CrAsO4 (Pnma), at 600 K by r2SCAN+U -> phononic part of the thermal conductivity 8.1 W/m·K, phonon thermal conductivity of the isotopically pure crystal 8.1 W/m·K, lattice contribution to the thermal conductivity with 100 nm grains 5.8 W/m·K, phonon thermal diffusivity 2.5 mm²/s, ρc_v 3.30 MJ/(m³ K), specific-heat-weighted anharmonic phonon linewidth in percent of frequency 2.5
SrVTeO₆ (P3̄1c), T/K = 300 by r2SCAN meta-GGA -> phononic part of the thermal conductivity 3.5 W/m·K, phonon thermal conductivity of the isotopically pure crystal 3.5 W/m·K, lattice contribution to the thermal conductivity with 100 nm grains 2.7 W/m·K, phonon thermal diffusivity 1.5 mm²/s, ρc_v 2.26 MJ/(m³ K), specific-heat-weighted anharmonic phonon linewidth in percent of frequency 3.5
SrCaAg₂As₂ (P3̄m1), T/K = 300 by r2SCAN meta-GGA -> phononic part of the thermal conductivity 1.6 W/m·K, phonon thermal conductivity of the isotopically pure crystal 1.6 W/m·K, lattice contribution to the thermal conductivity with 100 nm grains 1.3 W/m·K, phonon thermal diffusivity 0.93 mm²/s, ρc_v 1.70 MJ/(m³ K), specific-heat-weighted anharmonic phonon linewidth in percent of frequency 3.5
BaSiAs₂ (I4̄2d), T/K = 600 by r2SCAN+rVV10 -> lattice thermal conductivity along the a axis 1.1 W/m·K, phonon thermal conductivity along b 1.1 W/m·K, lattice thermal conductivity along [001] 0.58 W/m·K
protoenstatite (magnesium metasilicate), T/K = 300 by r2SCAN meta-GGA -> phononic part of the thermal conductivity 5.1 W/m·K, phonon thermal conductivity of the isotopically pure crystal 5.2 W/m·K, lattice contribution to the thermal conductivity with 100 nm grains 4.3 W/m·K, phonon thermal diffusivity 2.0 mm²/s, ρc_v 2.50 MJ/(m³ K), specific-heat-weighted anharmonic phonon linewidth in percent of frequency 1.7 [observed: MgSiO3 (enstatite, Pbca): thermal conductivity = 4.34 W/(m K) (293 K)]
Ca3MgO4 (Cmmm), at 300 K by r2SCAN meta-GGA -> phononic part of the thermal conductivity 7.1 W/m·K, phonon thermal conductivity of the isotopically pure crystal 7.2 W/m·K, lattice contribution to the thermal conductivity with 100 nm grains 4.7 W/m·K, phonon thermal diffusivity 2.6 mm²/s, ρc_v 2.70 MJ/(m³ K), specific-heat-weighted anharmonic phonon linewidth in percent of frequency 3.7
CoMn2O4 (I41/amd), at 300 K by r2SCAN+U -> phononic part of the thermal conductivity 20 W/m·K, phonon thermal conductivity of the isotopically pure crystal 20 W/m·K, lattice contribution to the thermal conductivity with 100 nm grains 9.9 W/m·K, phonon thermal diffusivity 6.8 mm²/s, ρc_v 2.91 MJ/(m³ K), specific-heat-weighted anharmonic phonon linewidth in percent of frequency 1.3
B8 barium oxide, T/K = 300 by r2SCAN meta-GGA -> lattice thermal conductivity along the a axis 4.2 W/m·K, phonon thermal conductivity along b 4.2 W/m·K, lattice thermal conductivity along [001] 5.0 W/m·K [observed: BaO (Fm-3m): thermal conductivity = 2.3 W/(m K) (300 K), thermal conductivity = 3 W/(m K) (300 K, experimental value quoted from Landolt-Börnstein)]